DFT results

At the r²SCAN level, Bi2Na5H (Immm, orthorhombic) shows a formation energy from the elements of -0.35 eV/atom. At the optB88-vdW level, MgCN2 (R-3m, rhombohedral) shows a V/N of 11.0 Å3/atom. At the PET-OMAD-S+D3(BJ) (machine-learned potential) level, InSc3N4 (R-3m, rhombohedral) (-3% (0001) biaxial strain, out-of-plane dimension fixed) shows an E_strained − E_unstrained of 34.15 meV atom⁻¹ and a direction-averaged in-plane stress σip (positive for tension) of -17.53 GPa. At the PET-OMAD-S (machine-learned potential) level, TaNbIr6 (Fm-3m) shows a formation energy from the elements of -0.65 eV/atom. According to r2SCAN+U, Mn2LiAsO6 (R3, rhombohedral) has a density of 5.07 g/cm³. According to r²SCAN, β-VAg3O4 has a density of 6.00 g/cm³, an energy above the lowest-energy combination of other phases of 37 meV atom⁻¹ and a cohesive energy (E_coh) of 4.31 eV/atom. At the rev-vdW-DF2 level, a nanosheet of 2H-WTe2 (P6_3/mmc, hexagonal) (1L) shows a cleaving energy of 0.37 J/m². According to PBEsol, LiYS2 (R-3m) has a directionally averaged hole effective mass (harmonic mean) of 0.856 m0, an arithmetic mean of the Voigt and Reuss shear moduli of 32.71 GPa, a Young's modulus E in the Hill approximation of 81.28 GPa, a c11 of 120.1 GPa and a c12 of 33.07 GPa. At the PBE+D4 level, rock-salt NaBr (at a pressure of 6 GPa) shows a V/N of 22.0 Å3/atom. In experiments on NaBr (Fm-3m) at ambient pressure, the volume is 26.64 Å³/atom (diffraction). At the PET-MAD-S 1.6 (machine-learned potential) level, CaSiF6 (Fm-3m, cubic) shows a bulk modulus of 70 GPa. According to r²SCAN, ZnPd2Sc (Fm-3m, cubic) has a density of 8.52 g/cm³, a cohesive energy (E_coh) of 4.22 eV/atom and an electronic DOS g(EF) of 0.56 per eV per atom. At the r2SCAN+rVV10 level, Sr2OF2 (Pnma, orthorhombic) shows a V/N of 15.6 Å3/atom.